Francium (Fr)
First ionization potential: 4.07 eV

Radium (Ra)
First ionization potential: 5.28 eV

Actinium (Ac)
First ionization potential: 5.38 eV

Thorium (Th)
First ionization potential: 6.31 eV

Uranium (U)
First ionization potential: 6.19 eV

Neptunium (Np)
First ionization potential: 6.27 eV